Simulation summary

1. TlNdTe$_2$ (R$\bar{3}$m): r2SCAN+rVV10 electron mass (in the ab plane) 0.40 m_e, electron mass (along c) 3.3 m_e
2. CaTiO$_3$ (R3c): r2SCAN meta-GGA shear modulus 79 GPa, Young's modulus 201 GPa [experiment: CaTiO3 (Pnma): shear modulus 106 GPa (ultrasonic interferometry)]
3. monoclinic ZrO$_2$ (P2$_1$/c), Ga$_{Zr}$-Ti$_{Zr}$ pair: HSE06 hybrid DFT (remark: the host may rearrange around Ga_Zr–Ti_Zr(+2); a level of Ga_Zr–Ti_Zr may be missing; another spin is within 0.1 eV) net spin moment (charge +2) 3 μB
4. Hf$_2$Ta$_2$Ru (I4/mmm): r2SCAN meta-GGA shear modulus 71.4 GPa, Young's modulus 188 GPa, Poisson ratio 0.32, density 14.9 g/cm³, hydrostatic bulk modulus 171 GPa, universal anisotropy index 0.03
5. KLiTe (P4/nmm), mobile holes (h⁺): HSE06 with spin–orbit coupling highest power factor over relaxation time (300 K) 6.1 ×10¹⁰ W/(m K² s), highest power factor over relaxation time (600 K) 13 ×10¹⁰ W/(m K² s), highest power factor over relaxation time (900 K) 25 ×10¹⁰ W/(m K² s)
6. VOTe (Pmmn): r2SCAN+rVV10 field gradient Vzz (V) 1.53 ×10²¹ V/m², field gradient's asymmetry (V) 0.97, quadrupole coupling size (V) 1.92 MHz, highest NQR line (V) 0.370 MHz, field gradient Vzz (O) 1.13 ×10²¹ V/m², field gradient's asymmetry (O) 0.22
7. Ni$_6$Ga$_2$N (P4/mmm): r2SCAN meta-GGA states at the Fermi level per eV per atom of its element (Ni 3d) 0.90, states at the Fermi level per eV per atom of its element (Ga 4s) 0.074, states at the Fermi level per eV per atom of its element (Ga 4p) 0.20, states at the Fermi level per eV per atom of its element (N 2p) 0.52
8. Ti2MoP2 (P4/mbm): r2SCAN meta-GGA resistivity times mean free path along worst axis 13.3 ×10⁻¹⁶ Ω m²
9. V$_3$NiIr$_2$Ga$_2$Al (Amm2): r2SCAN meta-GGA mean Bader basin volume (V) 10.1 Å³, mean Bader basin volume (Ni) 16.1 Å³, mean Bader basin volume (Ir) 21.3 Å³, mean Bader basin volume (Ga) 13.4 Å³, mean Bader basin volume (Al) 6.7 Å³
10. As2SeS2 (P21/c), (100) surface, ending in S over As: r2SCAN+rVV10 outer atoms move out from slab middle (S) 0.11 Å
11. Pm-3n W(100) on Pca21 HfO2(100): r2SCAN+rVV10 (remark: this method failed a lab check: work of separation) work of separation 2.73 J/m²
12. AgGaI$_4$ (I$\bar{4}$), at 3 GPa: r2SCAN meta-GGA lowest optical phonon at the zone centre (negative if imaginary) 38.44 cm⁻¹, mean electronic relative permittivity 4.882, long-wavelength refractive index (mean over directions) 2.209, birefringence (extraordinary less ordinary index) 0.025